Simulation summary

Crystal  Space group  Case  Theory  Result  observed
β-YF$_3$  -  T = 300 K  r²SCAN  median free path (heat carriers) 11 nm; median speed (heat carriers) 3.3 km/s; median lifetime (heat carriers) 3.4 ps  -
AgCu$_5$  No. 65  -  r²SCAN+SOC  computed band gap 0.00 eV  -
GeI$_2$  No. 186  -  rev-vdW-DF2  volume 35.7 Å³ per atom  GeI2 (P-6m2): volume = 32.94 Å³/atom (diffraction)
hexagonal WC  P-6m2  +1.5% biaxial strain in the (11-20) plane  PET-MAD-S 1.6 (machine-learned potential)  energy relative to the unstrained cell 10.70 meV/atom; mean in-plane stress, positive in tension 10.88 GPa  -